Computed values

LiTl2GaF6 [Fm-3m, No. 225] was studied in r²SCAN, where its cell volume per atom equals 13.8 Å³ per atom. Within r2SCAN+rVV10, CsLiHfO3 [Cmcm] is found to have a cell volume per atom of 15.4 Å³ per atom. KInTe2 [I4/mcm, No. 140] was studied in PET-OMAD-S (machine-learned potential), where its cell volume per atom equals 33.3 Å³ per atom. In the lab, KInTe2 (I4/mcm) shows a volume of 33.53 Å³/atom (diffraction). Within r²SCAN, RhVO4H [P2/m] is found to have a cell volume per atom of 8.8 Å³ per atom. Within GGA-PBEsol, OsO2 [P42/mnm] (-3% biaxial strain in the (110) plane) is found to have a cell volume per atom of 10.1 Å³ per atom. Experiment gives unstrained OsO2 (P42/mnm) a volume of 10.75 Å³/atom (diffraction). Within r2SCAN+rVV10, Pt2Si [I4/mmm] is found to have a cell volume per atom of 15.3 Å³ per atom. Experiment gives Pt2Si (I4/mmm) a volume of 15.49 Å³/atom (diffraction). Within DFT-LDA, KInSe2 [I4/mcm, No. 140] is found to have a cell volume per atom of 26.1 Å³ per atom. In experiments on KInSe2 (C2/c), the volume is 31.17 Å³/atom (diffraction). Within GGA-PBEsol, Ba3ZrTi2O9 [Cmm2, No. 35] is found to have a cell volume per atom of 13.4 Å³ per atom. 2H-SiC [P63mc] (+1.5% biaxial strain in the (0001) plane) was studied in PET-MAD-S 1.6 (machine-learned potential), where its cell volume per atom equals 10.7 Å³ per atom. In the lab, unstrained SiC (P63mc) shows a volume of 10.34 Å³/atom (diffraction). Sc2HfZrN4 [P4/mmm, No. 123] was studied in GGA-PBEsol, where its cell volume per atom equals 11.3 Å³ per atom. LiF (+3% uniaxial deformation along [001]) was studied in GGA-PBEsol, where its cell volume per atom equals 8.1 Å³ per atom. Experiment gives unstrained LiF (Fm-3m) a volume of 8.17 Å³/atom (diffraction). Within r2SCAN+rVV10, Rb2AgVS4 [Fddd, No. 70] is found to have a cell volume per atom of 27.4 Å³ per atom. Experimentally, it has a volume of 28.16 Å³/atom (diffraction).